monoclinic manganese bromide (Mn3Br8) [C2/m, No. 12]
functional: r2SCAN+U+rVV10
energy of formation: -0.96 eV per atom

monoclinic AlRbGe2O6 [C2/m, No. 12]
functional: HSE06 hybrid DFT
calculated band gap: 5.88 eV

Fe3Co3Si2 [Pn-3m]
functional: r2SCAN+rVV10
largest atomic moment: 2.93 μB
magnetisation: 1.49 T
size of the spin polarisation at Fermi level: 99 %
lead of parallel spins over the best other order: 150 meV per magnetic atom
measured: Fe1.5Co1.5Si (alloy, Fm-3m): saturation moment per atom 1.405 μB (1.8 K, SQUID magnetometry)

rhombohedral lithium cobalt selenide (LiCoSe2) [R-3m, No. 166]
functional: DFT (PBEsol)
density: 5.675 g/cm³
mean distance to the nearest neighbour: 2.465 Å
lattice constant a: 3.548 Å
lattice constant c: 18.02 Å
mean distance from the Se site to its 6 nearest neighbours: 2.551 Å

orthorhombic MgSbAs [I2_12_12_1, No. 24]
functional: r2SCAN, on the structure from r2SCAN+rVV10, of the electrons alone, at long wavelengths
refractive index in r2SCAN: 3.402
birefringence in r2SCAN: 0.199

Y2ScAlN4 [R3m], R3m order with 30% unlike pairs
functional: DFT (PBEsol)
volume: 12.0 Å³ per atom

cubic manganese molybdenum oxide (MnMoO4) [F-43m, No. 216]
functional: r2SCAN meta-GGA
density: 2.20 g/cm³
energy above competing phases: 83 meV/atom
cohesive energy: 5.45 eV/atom
measured: MnMoO4 (α, C2/m): density 4.05 g/cm³ (297 K, pycnometry)

hexagonal LaCu2 intermetallic [P6/mmm, No. 191], +1.6% uniaxial strain along [0001]
functional: DFT (PBEsol)
density of states within about 0.2 eV of the Fermi level: 0.599 states/eV per atom
mean Fermi velocity: 5.488 10⁵ m/s
Drude plasma energy (mean over directions): 5.235 eV
Drude plasma energy (in the basal plane): 5.628 eV
Drude plasma energy (along c): 4.344 eV
resistivity times mean free path, ρλ (mean over directions): 11.01 10⁻¹⁶ Ω m²

orthorhombic yttrium hafnium gallium arsenide (YHf4Ga4As) [Pmmn, No. 59]
functional: r2SCAN meta-GGA
energy above competing phases: 41 meV/atom
states at Fermi level: 0.37 per eV per atom

zircon-type CrYO4
functional: PET-OMat, Reuss's bound at 300 K (on a structure that the potential relaxed and DFT didn't)
Reuss bulk modulus at 300 K by a learned potential: 114 GPa
measured: bulk modulus 136 GPa (zircon, powder, 300 K, high-pressure XRD)

tetragonal scandium gallium tantalum oxide (ScGaTa2O8) [P-4m2, No. 115]
functional: HSE06 hybrid DFT
calculated least direct gap: 4.33 eV
density: 6.63 g/cm³
energy above competing phases: 41 meV/atom

orthorhombic Sr2Sn intermetallic [Pnma, No. 62]
functional: r2SCAN+rVV10
volume: 37.6 Å³ per atom
measured: volume 37.94 Å³/atom (diffraction)

stishovite (SiO2), (100) surface plane, 6.4 Å film
functional: HSE06@PBE
calculated band gap: 6.47 eV
measured: bulk SiO2 (P42/mnm): optical gap 8.75 eV (single crystal, 290 K, optical absorption threshold)

trigonal ZnMgSSe [P3m1, No. 156], -1.5% biaxial strain in the (0001) plane
functional: WC
volume: 22.7 Å³ per atom

orthorhombic NbCsB2O6 [Pmn2_1, No. 31]
functional: HSE06 hybrid DFT
calculated least direct gap: 5.09 eV

cubic lithium magnesium palladium antimonide (LiMg3Pd4Sb4) [P-43m, No. 215]
functional: r2SCAN meta-GGA
energy of formation: -0.64 eV per atom

L12 Al3Ti [Pm-3m, No. 221]
functional: DFT (PBEsol)
rise of pressure for each kelvin at fixed volume and 300 K by PBEsol: 3.94 MPa/K

Ni2FeSn [Fm-3m]
functional: DFT (PBE)
volume: 13.6 Å³ per atom

LaGdO3 [Pnma]
functional: r2SCAN meta-GGA
largest atomic moment: 6.84 μB
magnetisation: 0.00 T
lead of parallel spins over the best other order: -1 meV per magnetic atom

triclinic CuAs4Br [P-1, No. 2]
functional: r2SCAN meta-GGA
net moment: 0.00 μB per atom

orthorhombic lanthanum platinum silicide (La2PtSi2) [Cmcm, No. 63]
functional: r2SCAN meta-GGA
energy of formation: -1.04 eV per atom

trigonal Zn2PBr [P3m1, No. 156], atomically thin sheet, 3 layers
functional: TPSS
remark: doubtful
work function: 3.79 eV

Re2Os4AlB5 [P-6m2]
functional: r2SCAN meta-GGA
density: 15.16 g/cm³
energy above competing phases: 128 meV/atom
cohesive energy: 7.07 eV/atom
states at Fermi level: 0.39 per eV per atom

rhombohedral SnGeO3 [R-3, No. 148]
functional: rev-vdW-DF2
net moment: 0.00 μB per atom

L12 Ni3Pt [Pm-3m], double counting: fixed, kelvin: 600
functional: PBEsol+DMFT at 600 K with a fixed double counting, paramagnetic
paramagnet's gap by DMFT: 0.0 eV
mass enhancement by DMFT: 1.8
electronic heat capacity coefficient γ by DMFT, per formula unit: 36.7 mJ/(mol K²)
paramagnet's largest lasting local moment along one axis by DMFT: 0.3 μB
largest instantaneous local moment along one axis by DMFT: 1.06 μB

orthorhombic LiRbIBr [Cmcm, No. 63]
functional: r2SCAN meta-GGA
energy of formation: -1.73 eV per atom

tetragonal calcium zirconium nitride (Ca3ZrN4) [I4/mmm, No. 139]
functional: r2SCAN+rVV10
largest atomic moment: 0.51 μB
magnetisation: 0.21 T
size of the spin polarisation at Fermi level: 97 %
lead of parallel spins over the best other order: 18 meV per magnetic atom

triclinic Re3S4Br [P-1, No. 2]
functional: HSE06 hybrid DFT
calculated least direct gap: 1.89 eV

cubic bismuth rhodium sulfide (BiRhS) [P2_13, No. 198]
functional: DFT (PBE)
energy of formation: -0.40 eV per atom

orthorhombic gallium oxide (GaO) [Imm2, No. 44]
functional: r2SCAN+rVV10
volume: 15.1 Å³ per atom

cubic nickel tin carbide (NiSnC) [F-43m, No. 216]
functional: BLYP
volume: 15.8 Å³ per atom

wurtzite SiC, +1.2% uniaxial strain along [0001]
functional: Vashishta (force field)
volume: 10.2 Å³ per atom
measured: unstrained SiC (P63mc): volume 10.34 Å³/atom (diffraction)